DFT results

Crystal  Symmetry  System  Theory  Remark  Result  lab value
Y(SeH)Se  Pmn2_1, orthorhombic  -  r2SCAN meta-GGA  -  mass density 4.35 g/cm³; energy relative to the most stable decomposition products 34 meV/atom; cohesive energy 4.23 eV/atom  -
amorphous Zr63Ti27Al10  -  -  r2SCAN meta-GGA  a learned potential made the glass  ρ 5.79 g/cm³  -
ordered Sn0.5Ge0.5O2  Cmmm, orthorhombic  F substituting for O (FO), site 4i at 0 0.32 0  HSE06 hybrid DFT  -  trap level Et − Ev (+/0) 2.95 eV; trap depth Ec − Et (+/0) 0.02 eV  -
Ca2TiSnSi2O10  P-1, triclinic  La substituting for Ca (LaCa), in the growth that favours it most  r2SCAN with HSE06 band edges  further charges may be stable  formation energy in the +1 charge state with the Fermi level at the valence band maximum -3.15 eV  -
Rb2Ba3Cu2Sb2S10  C2/m, monoclinic  free carriers (electrons)  HSE06 + spin-orbit coupling  -  thermopower at 600 K for a doping level of 1e+18 cm⁻³ -646 μV K⁻¹; thermopower at 600 K for a doping level of 1e+19 cm⁻³ -448 μV K⁻¹; thermopower at 600 K for a doping level of 1e+20 cm⁻³ -254 μV K⁻¹; thermopower at 600 K for a doping level of 1e+21 cm⁻³ -81 μV K⁻¹  -
ScMgCo  Cmcm, orthorhombic  -  r2SCAN meta-GGA  -  interband part of Im ε(ω) at a photon energy of 3 eV 12; interband part of Im ε(ω) at a photon energy of 5 eV 5.7  -
Zn2C  P63/mmc  -  HSE06 hybrid DFT  -  wavenumber of the lowest-lying optical phonon at the Brillouin zone centre (negative if imaginary) -34.60 cm⁻¹  -
Ca6ZnGa5  Cmmm  -  r2SCAN meta-GGA  -  average net Bader charge per Ca atom 1.30 e; average net Bader charge per Zn atom -1.07 e; average net Bader charge per Ga atom -1.35 e  -
Fr2UBr6  Fm-3m, cubic  -  r2SCAN+U  -  volume per atom 40.4 Å³ per atom  -
Y2Te3  R-3m, rhombohedral  -  a fit to the RPA's screening (on r2SCAN's bands)  -  screening parameter 1.18 Å⁻¹  -
VO2  P4/ncc, tetragonal  -  r2SCAN+U  -  vanadium 3d occupation number per atom 3.0; occupied V 3d band center relative to the valence band maximum -3.68 eV; oxygen 2p occupation number per atom 4.8; occupied O 2p band center relative to the valence band maximum -4.17 eV  -
BiNiO3  R3  -  r2SCAN+U  -  total spin magnetic moment with spin-orbit coupling 1.00 μB per formula unit  -
Nb2AuC  R-3m, rhombohedral  -  r2SCAN meta-GGA  -  volume per atom 15.0 Å³ per atom  -
Zr2CoZn  Amm2, orthorhombic  -  r2SCAN meta-GGA  -  average Bader volume of Zr 15.8 Å³; average Bader volume of Co 19.7 Å³; average Bader volume of Zn 19.3 Å³  -
ZnC2H6  P21/c  -  r2SCAN+rVV10  -  average Bader volume of Zn 17.3 Å³; average Bader volume of C 12.6 Å³; average Bader volume of H 6.7 Å³  -
Ca4N2S  Pnma, orthorhombic  -  r2SCAN+rVV10  -  formation energy -1.47 eV/atom  -
GeAsSe  C2/m  -  PET-OMAD-S+D3(BJ) (machine-learned potential)  -  G_Hill 21.31 GPa; Young's modulus (Voigt–Reuss–Hill average) 53.98 GPa; Hill-averaged Poisson ratio 0.266  -
SrRu2Si2  Fddd, orthorhombic  -  r2SCAN meta-GGA  -  volume-normalised absorption cross-section of a small spherical particle in water over 400–700 nm 15 μm²/μm³; volume-normalised absorption cross-section of a small spherical particle in water over 700–1350 nm 7.0 μm²/μm³  -
Mg2In2Se5  P-3m1, trigonal  interstitial Se (Se_i), in the growth that favours it most  r2SCAN+rVV10 with HSE06 band edges  -  formation energy in the +2 charge state with the Fermi level at the valence band maximum 0.48 eV; formation energy in the +1 charge state with the Fermi level at the valence band maximum 0.91 eV; formation energy in the 0 charge state with the Fermi level at the valence band maximum 1.42 eV; formation energy in the -2 charge state with the Fermi level at the valence band maximum 5.24 eV  -
Ta4S9Br8  I4mm, tetragonal  -  r2SCAN+rVV10  -  electron effective mass 3.50 m_0  -
Mg2Rh3Al  Cmmm, orthorhombic  -  r2SCAN meta-GGA  -  Vzz(Mg) -0.18 ×10²¹ V/m²; quadrupole asymmetry parameter for magnesium 0.60; Mg NQCC (absolute value) 0.872 MHz; highest Mg NQR frequency 0.246 MHz; Vzz(Al) -0.75 ×10²¹ V/m²; quadrupole asymmetry parameter for aluminum 0.03  -
YbClF  P4/nmm, tetragonal  -  r2SCAN + spin-orbit coupling  The undoped crystal's own electrons and holes change the coefficient by 10 μV/K or more up to 10¹⁹ per cm³ at 300 K, up to 10²¹ at 600 K and up to 10²¹ at 900 K, and the second set's often at heavier doping and lower temperature too. Those values, of which some even have their sign reversed, hang on the gap, and on giving electrons and holes the same relaxation time. r2SCAN usually makes a gap too narrow. HSE06 gives these bands a gap of 2.61 eV; The holes are so heavy that they may hop rather than move in bands, which the calculation assumes  intrinsic Seebeck coefficient at 600 K with DOS scattering -289 μV K⁻¹; intrinsic Seebeck coefficient at 900 K with DOS scattering -181 μV K⁻¹  -
WRh2Cu  I4/mmm, tetragonal  -  r2SCAN meta-GGA  metallic, and in good metals electrons carry most of the heat  Wiedemann–Franz electronic thermal conductivity at 300 K 77 W/(m·K); bulk/shear modulus ratio 2.46; longitudinal sound velocity vL 5.59 km s⁻¹; S-wave velocity VS 2.87 km s⁻¹; mean sound speed 3.22 km s⁻¹; Debye temperature 401 K; minimum lattice thermal conductivity 1.1 W/(m·K)  -
monoclinic ZnAs2  -  -  HSE06 hybrid DFT  -  calculated direct gap Eg^dir 0.94 eV; calculated band gap with SOC 0.92 eV  band gap = 1.05 eV (monoclinic, exciton optical spectroscopy), band gap = 0.92 eV